Computed values

According to GGA-PBEsol, ordered Sr0.5Ca0.5SnTeS [No. 10] (remark: doubtful) has a mean electronic relative permittivity of 10.41 and a long-wavelength refractive index (mean over directions) of 3.227.

In experiments on Ni10SrP6 (Pnma), the volume is 13.30 Å³/atom (diffraction). According to r²SCAN, Ni10SrP6 [No. 62] has a volume of 13.0 Å³/atom.